Formula & Space group & observed & Method & Cu spin magnetic moment m$_s$ [Bohr magnetons] \\
\hline
chalcocyanite (copper sulfate) & - & ordered moment 0.8 μB (CuSO4 type, for Cu, neutron diffraction) & revTPSS & 0.64 \\
monoclinic CuO & C2/c & ordered moment 0.68 μB (for Cu, roughly, at a low temperature) & rev-vdW-DF2 & 0.00 \\